Calculated properties

MgAgAs-type SnAuEr
functional: r²SCAN
remark: without LO-TO splitting
highest Γ-point phonon frequency: 139 cm⁻¹

monoclinic CuAg2La2 (C2/m)
functional: GGA-PBEsol
remark: without LO-TO splitting
highest Γ-point phonon frequency: 175 cm⁻¹

trigonal MoWTe3Se (P3m1)
functional: r2SCAN+rVV10
remark: without LO-TO splitting
highest Γ-point phonon frequency: 296 cm⁻¹

orthorhombic CuGe2P3 (Imm2)
functional: r²SCAN
remark: without LO-TO splitting
highest Γ-point phonon frequency: 404 cm⁻¹

orthorhombic Ir5W3 (Amm2)
functional: r²SCAN
remark: without LO-TO splitting
highest Γ-point phonon frequency: 204 cm⁻¹

rhombohedral SnAu2Sb (R-3m), biaxial ε∥ = +1.5%, (11-20) plane
functional: r²SCAN
remark: without LO-TO splitting
highest Γ-point phonon frequency: 118 cm⁻¹

orthorhombic Cd4MgSeTe4 (Imm2)
functional: GGA-PBEsol
remark: without LO-TO splitting
highest Γ-point phonon frequency: 272 cm⁻¹

orthorhombic Nb2Ca2O7 (Cmc2_1)
functional: GGA-PBEsol
remark: without LO-TO splitting
highest Γ-point phonon frequency: 872 cm⁻¹

orthorhombic Cs2Te3 (Cmc2_1)
functional: r2SCAN+rVV10
remark: without LO-TO splitting
highest Γ-point phonon frequency: 165 cm⁻¹

trigonal MnTiBa2Se6 (P-3m1), biaxial ε∥ = +0.75%, (0001) plane
functional: SevenNet-l3i5 (machine-learned potential)
remark: not the ground state; without LO-TO splitting
highest Γ-point phonon frequency: 262 cm⁻¹

Cu2HgSnSeTe3 (Cm)
functional: SevenNet-0 (machine-learned potential)
remark: without LO-TO splitting
highest Γ-point phonon frequency: 176 cm⁻¹

AgCuSb (F-43m), -4.5% biaxial strain in the (001) plane, other dimensions held
functional: PET-OMAD-S (machine-learned potential)
remark: without LO-TO splitting
highest Γ-point phonon frequency: 231 cm⁻¹

trigonal Zn4Mg4S7Se (P3m1)
functional: PET-OMat-S+D3(BJ) (machine-learned potential)
remark: without LO-TO splitting
highest Γ-point phonon frequency: 411 cm⁻¹

K2NiF4-type RuSr2O4
functional: r²SCAN
remark: has imaginary modes; without LO-TO splitting
highest Γ-point phonon frequency: 631 cm⁻¹
experimental value: highest zone-centre phonon = 670 cm⁻¹ (Ruddlesden-Popper n=1, single crystal, far-infrared reflectivity with Kramers-Kronig analysis)

cubic Ir3V (Pm-3m), pressure: 3 GPa
functional: BEEF-vdW
remark: without LO-TO splitting
highest Γ-point phonon frequency: 180 cm⁻¹

hexagonal InTe (P-6m2)
functional: r2SCAN+D3(BJ)
remark: without LO-TO splitting
highest Γ-point phonon frequency: 206 cm⁻¹

BaMgO2 (Pnma)
functional: PET-OMat-S (machine-learned potential)
remark: without LO-TO splitting
highest Γ-point phonon frequency: 664 cm⁻¹

RbNaPb2As2 (P3m1)
functional: r2SCAN+rVV10
remark: without LO-TO splitting
highest Γ-point phonon frequency: 191 cm⁻¹

orthorhombic Cu4K4SeS3 (Imm2), (010) plane strained biaxially by +2.4%, remaining dimensions unchanged
functional: GGA-PBEsol
remark: without LO-TO splitting
highest Γ-point phonon frequency: 286 cm⁻¹

rhombohedral Hg2Mg2Se3Te (R3m), biaxial ε∥ = +1%, (11-20) plane
functional: GGA-PBEsol
remark: without LO-TO splitting
highest Γ-point phonon frequency: 298 cm⁻¹

Sr5MnS6 (C2/m)
functional: r2SCAN+rVV10
remark: without LO-TO splitting
highest Γ-point phonon frequency: 269 cm⁻¹

tetragonal HgPb3Te4 (P4/mmm)
functional: PET-MAD-S 1.6 (machine-learned potential)
remark: without LO-TO splitting
highest Γ-point phonon frequency: 112 cm⁻¹

Al4N3Sb (P3m1), at 3 GPa
functional: GGA-PBEsol
remark: without LO-TO splitting
highest Γ-point phonon frequency: 784 cm⁻¹

Ta2AuAl (P4/mmm)
functional: HSE
remark: without LO-TO splitting
highest Γ-point phonon frequency: 355 cm⁻¹

orthorhombic MgSr2As2 (Cmc2_1)
functional: r2SCAN+rVV10
remark: without LO-TO splitting
highest Γ-point phonon frequency: 286 cm⁻¹

tetragonal Mg2Ca2GeSi (P4mm)
functional: r²SCAN
remark: without LO-TO splitting
highest Γ-point phonon frequency: 312 cm⁻¹

tetragonal SnGa3Ag2Sc6 (I4mm)
functional: MACE-MPA-0 (machine-learned potential)
remark: without LO-TO splitting
highest Γ-point phonon frequency: 219 cm⁻¹

hexagonal GaBr2I (P6_3/mmc), biaxial ε∥ = -1.5%, (11-20) plane
functional: GGA-PBEsol
remark: without LO-TO splitting
highest Γ-point phonon frequency: 203 cm⁻¹

triclinic Re2Pr3O9 (P-1)
functional: HSE
remark: without LO-TO splitting
highest Γ-point phonon frequency: 798 cm⁻¹

orthorhombic TiYNO2 (I2_12_12_1)
functional: GGA-PBEsol
remark: without LO-TO splitting
highest Γ-point phonon frequency: 869 cm⁻¹

trigonal PtZr3Se8 (P-3m1), pressure: 3 GPa
functional: rVV10
remark: without LO-TO splitting
highest Γ-point phonon frequency: 258 cm⁻¹

tetragonal GaCdPt2 (P4/mmm)
functional: HSE
remark: without LO-TO splitting
highest Γ-point phonon frequency: 216 cm⁻¹